We ran r²SCAN+D3(BJ) on C6Cl4BrNO (space group P21) and found that its theoretical band gap is 1.14 eV. When AgF6LiPd2 (space group #146) is calculated with HSE06, the theoretical band gap is 3.65 eV. We ran AM05 on AgGaMg2SeTe3 (space group #8) (Cm-ordered, unlike-pair fraction 67%) and found that its theoretical band gap is 1.36 eV. We ran HSE06 on BeSe2Te3Zn4 (space group #8) (at 1 GPa) and found that its theoretical band gap is 2.16 eV. When LiNaPb2S3 (space group #8) is calculated with HSE06, the theoretical band gap is 1.83 eV. When ScPt2Ge (space group Cmcm) is calculated with HSE06, the theoretical band gap is 0.00 eV. We ran an optimally tuned hybrid on AlH5Mg (space group #20) and found that its theoretical band gap is 5.70 eV. When Al4NiPtY2 (space group #38) is calculated with r2SCAN, the theoretical band gap is 0.00 eV. We ran HSE06 on Sn3Y (space group #123) and found that its theoretical band gap is 0.00 eV. We ran HSE06 on Ba2ZrSnO6 (space group P4/mmm) and found that its theoretical band gap is 3.94 eV. When BaZr0.5Sn0.5O3 (alloy, Pm-3m) is measured, the band gap is 4.2 eV (UV-vis diffuse reflectance at room temperature). When La3O6Y (space group #148) is calculated with HSE06, the theoretical band gap is 5.39 eV. We ran r2SCAN on Ir2O9PdSr4 (space group #1) and found that its theoretical band gap is 0.57 eV.